DFT results

Rb2PtSe2 [Immm] | r²SCAN+rVV10 | density 6.05 g/cm³ | energy above competing phases -93 meV/atom | cohesive energy 3.68 eV/atom
Al3AgPtCo [#99] | PET-OMat-S (machine-learned potential) | shear modulus (Hill average) 34.76 GPa | Young's modulus (Hill average) 95.91 GPa | elastic constant C11 152.0 GPa | elastic constant C12 134.8 GPa | elastic constant C13 116.0 GPa | elastic constant C33 158.3 GPa
Ti3La2SrO10 [#63] | r2SCAN | net magnetic moment 0.00 μB/atom
EuGdCuTe3 [Cmcm] | PBE | net magnetic moment 0.00 μB/atom
YSCl [#166] | r2SCAN | volume 23.9 Å³/atom
VCr3Cl2F6 [#12] | r²SCAN+rVV10 | largest atomic moment 3.13 μB | magnetisation 0.43 T | lead of parallel spins over the best other order -2 meV per magnetic atom
MgB2C2 [Pnnm] | derived from r²SCAN and from AFQMC on cohesion (with the RPA's size correction) | cohesive energy by AFQMC per volume 0.644 eV/Å³
CaC2 [#139], at 15 GPa | PBEsol | lowest optical phonon at the zone centre (negative if imaginary) 338.7 cm⁻¹
NbNaO2F2 [#14] | HSE06 | calculated least direct gap 5.10 eV
AlWRuC [P-6m2] | PET-MAD-S 1.6 (machine-learned potential) | lowest optical phonon at the zone centre (negative if imaginary) 42.38 cm⁻¹
MgSiO3 [#12] | PBE | lowest optical phonon at the zone centre (negative if imaginary) 141.9 cm⁻¹
BiSbSTe2, 2D form, two layers, parallel, Te over Sb | MACE-MPA-0+D3(BJ) (machine-learned potential) | binding energy of the two layers 0.388 J/m²
RhMnO3 [#148] | r²SCAN+rVV10 | density 6.63 g/cm³ | cohesive energy 5.05 eV/atom | states at Fermi level 0.338 per eV per atom
Mg4ZnTe5 [R3m] | HSE06 | calculated least direct gap 2.50 eV
SrCu2Si2 [I4/mmm] | r2SCAN | density 5.21 g/cm³ | cohesive energy 4.16 eV/atom | states at Fermi level 0.307 per eV per atom
GaB3As4 [#215] | PET-OMAD-S (machine-learned potential) | bulk modulus 111 GPa
Al2Gd2CaO7 [#139] | LDA | depth of absorption at 30.4 nm by TDDFT 12.9 nm | depth of absorption at 58.4 nm by TDDFT 8.7 nm | reflectance at 30.4 nm by TDDFT 2.96 % | reflectance at 58.4 nm by TDDFT 8.0 %
Ba2O [#72] | PBE | density 3.26 g/cm³ | cohesive energy 4.02 eV/atom | states at Fermi level 0.83 per eV per atom
Heusler SnAg2Li [#225] | PBEsol | calculated band gap 0.00 eV
LiB2C4 [#38], neutral C-site vacancy (site 1 of 3), 28-atom cell, from the pure elements | PBEsol | formation energy 2.17 eV
ordered ZnSe0.8Te0.2 [#119] | PBE | formation energy -0.64 eV/atom
Sn2Ac [#63] | PBE | density 7.73 g/cm³ | energy above competing phases 51 meV/atom | cohesive energy 3.90 eV/atom | states at Fermi level 0.62 per eV per atom
Re2V5B8 [#71] | PBE | volume 9.1 Å³/atom
Co3Pa2Si [#194] | r2SCAN | formation energy -0.49 eV/atom
Al5Ag2Ce [#71] | r2SCAN (remark: the magnetic order is undecided) | largest atomic moment 1.06 μB | magnetisation 0.09 T | size of the spin polarisation at Fermi level 4 % | lead of parallel spins over the best other order 3 meV per magnetic atom
WBi2O6 [#41] | PBE | volume 14.6 Å³/atom; vs experiment: WBi2O6 (Pca21): volume = 13.53 Å³/atom (296 K, diffraction)
Cs2TiGe3O9 [P-6c2] | r²SCAN+rVV10 | calculated band gap 3.49 eV
γ-LiBO2 | HSE06 | calculated band gap 9.21 eV; vs experiment: LiBO2 (P21/c): optical gap = 7.56 eV (vacuum-UV transmission cutoff)
InNaF2 [#166] | r2SCAN | formation energy -2.37 eV/atom
PtSnS [P213] | r²SCAN+rVV10 | net magnetic moment 0.00 μB/atom
CsH2AsO4 [#11] | PBE | mean electron effective mass 0.56 m_e
B2 RuTi [#221] | r2SCAN | phonon-limited resistivity at 300 K along the best direction in r2SCAN 5.21 μΩ cm